Computed values

- NaMoF6 (C2/m, no. 12): HSE ion-clamped dielectric constant 1.95, RI 1.40, optical birefringence 0.007, below-bandgap Fresnel reflectance 0.027, electronic polarizability 7.61 Å³ per formula unit
- Ba3Sr3AgIn2 (P-62m, no. 189): r²SCAN ρλ along the worst axis 67.0 ×10⁻¹⁶ Ω m², current spin polarisation P -11 %
- PbSb2O6-type SrSb2O6 (P-31m, no. 162): r²SCAN total magnetic moment per atom 0.00 μB per atom
- cubic ZnGa2O4(111) covered by columbite MgNb2O6(100): r2SCAN+rVV10 with HSE06 band edges valence band discontinuity ΔEv (positive if higher in the film) -1.63 eV, conduction band discontinuity ΔEc (positive if higher in the film) -0.86 eV
- LaOs4Sb12 (Im-3, no. 204): vdW-DF2 total magnetic moment per atom 0.00 μB per atom
- C18H38Cl4CrO4Zn2 (P-1, no. 2): r2SCAN+rVV10 shear modulus of elasticity 7.0 GPa, Young's modulus 17.8 GPa, Poisson's ratio (μ) 0.26, D_calc 1.73 g/cm³, bulk modulus 12.1 GPa, universal anisotropy index A^U 0.84
- Y3Co4 (Immm): r²SCAN elastic stiffness constant C44 42.1 GPa, elastic stiffness constant C55 36.8 GPa, elastic stiffness constant C66 38.8 GPa
- HfPd (Cmcm, no. 63): PET-OMat-S (machine-learned potential) formation energy per atom -0.68 eV atom⁻¹; vs experiment: formation enthalpy = -134.8 kJ/mol (high-temperature mixing calorimetry at 1400 K)
- LaBO3 (R3m): r²SCAN formation energy per atom -3.26 eV atom⁻¹
- CaMnFeSi2 (I-4m2, no. 119): r²SCAN ρλ along the worst axis 37.8 ×10⁻¹⁶ Ω m²
- Ag2In2Te3S (C2, no. 5), F on the S site (FS): HSE (remark: further charges may be stable) transition level ε(+/-) measured from the VBM 1.01 eV, transition level ε(+/-) measured down from the CBM 0.05 eV
- Ra6ThO8 (Fm-3m, no. 225): r²SCAN valence-band separation Ev1 − Ev2 0.00 eV
- gamma-Na2ZrF6: r²SCAN electron density-of-states effective mass 26 m_0, conduction-band effective DOS at 300 K 3.2e+21 cm^-3, splitting between the lowest and second-lowest conduction bands 0.00 eV, hole effective mass mp* 6.0 m_0, hole DOS mass mdh 8.7 m_0, NV (300 K) 6.5e+20 cm^-3
- berlinite (AlPO4): r2SCAN shifted to the HSE06 gap threshold energy for direct absorption of 1 per micrometer 9.05 eV, computed onset energy in excess of the band gap Eg 1.34 eV, threshold energy for direct absorption of 10 per micrometer 9.58 eV, direct absorption coefficient at 589 nm 0.00 per μm, limiting efficiency of a 0.5-micrometre-thick solar cell based on the direct absorption spectrum 0.0 %
- Bi2InS4Cl (C2/m): r2SCAN+rVV10 volume per atom 23.2 Å³ per atom
- 1L-CdCl2/1L-PdS2: r2SCAN+rVV10 with HSE06 band edges conduction band discontinuity ΔEc (positive if higher in the top layer) 0.426 eV
- SrPbSe2 (R-3m), (11-20) surface, 6.5 Å film: GGA-PBEsol VBM depth below vacuum 3.88 eV
- cubic perovskite RbMgF3 (Pm-3m): r²SCAN Rb-projected mean phonon frequency 114 cm^-1, Mg-projected mean phonon frequency 327 cm^-1, F-projected mean phonon frequency 271 cm^-1
- Ba2NdRuO6 (C2/m): r²SCAN formation energy per atom -2.65 eV atom⁻¹
- Na2TiN2 (P-3m1, no. 164): r²SCAN formation energy per atom -0.74 eV atom⁻¹
- Zr5Au4In (P4/mmm, no. 123): r²SCAN reflectivity at 450 nm 43 %, reflectivity at 550 nm 47 %, reflectivity at 633 nm 53 %, reflectivity at 650 nm 54 %
- Zr4FeNiBi2 (Pm, no. 6): GGA-PBEsol volume per atom 20.3 Å³ per atom
- Rb3Tl2I5 (C2/m): r2SCAN+rVV10 Tl–I nearest-neighbor distance 3.51 angstrom, Rb–I nearest-neighbor distance 3.58 angstrom
- Zn2Pt5Cu (I4/mmm), on the lattice of Mg2Pt5Cu: r²SCAN room-temperature resistivity 13.3 μΩ-cm
- Ti6PtTe2(10-10) (P-62m, no. 189), 18.7 Å film: HISS computed bandgap energy 0.00 eV
- La3Ga2Sn2 (Immm, no. 71): r²SCAN shortest Ga–Ga bond length 2.43 angstrom, Ga–Sn nearest-neighbor distance 2.70 angstrom, La–Sn nearest-neighbor distance 3.31 angstrom, La–Ga nearest-neighbor distance 3.34 angstrom
- Mn2CoSi (I4/mmm, no. 139): r²SCAN ρλ along the worst axis 24.2 ×10⁻¹⁶ Ω m², current spin polarisation P 100 %
- cubic AlP(111)A/cubic GaAs(111)B interface, fit 3: r2SCAN+rVV10 W_sep 2.41 J m⁻², shortest distance across the interface 2.42 angstrom, interfacial dipole energy -0.576 eV
- Ta2VRh (Ama2): r²SCAN (remark: metallic, and in good metals electrons carry most of the heat) Pugh's ratio B/G 2.07, vl 5.33 km s⁻¹, sound velocity vT (shear mode) 2.89 km s⁻¹, Debye-averaged speed of sound 3.22 km s⁻¹, Debye temperature 382 K, amorphous limit of the lattice thermal conductivity 0.98 W/(m·K)
- BaSrIrGa (R3m): GGA-PBEsol (remark: doubtful) room-temperature resistivity 94.1 μΩ-cm
- CrAg7 (Fm-3m, no. 225): r2SCAN with spin–orbit coupling orbital moment of Cr for a-axis magnetisation -0.025 μ_B
- CdMg7S6Se2 (P3m1, no. 156), +3% biaxial strain in the (0001) plane, other dimensions held: HSEsol computed bandgap energy 3.14 eV